Calculated properties

| crystal | space group | method | remark | result |
|---|---|---|---|---|
| Mo₀.₄₉W₀.₂Hf₀.₁₈Al₀.₁₃ glass | - | DFT-r2SCAN | a learned potential made the glass | density 11.642 g/cm^3; average CN 12.72; average bond length 2.916 Å; per-atom formation energy 0.138 eV per atom |
| monoclinic Hf₂ZrS₂Te₂Se₂ | C2/m | DFT-r2SCAN | doubtful: it includes the strain energy of another functional's geometry | formation enthalpy -1.46 eV per atom |
| orthorhombic Ba₃Zn₄ | Cmcm | DFT-r2SCAN | - | bulk resistivity times mean free path along the axis where the product is largest 35.9 ×10⁻¹⁶ Ω m² |
| Ba2Mg(BO3)2 | R-3m | a hybrid's calculation of manganese's light (HSE06 ΔSCF on r²SCAN+U's structure, scaled to measurement) | - | photon energy of Mn(II) emission 2.02 eV |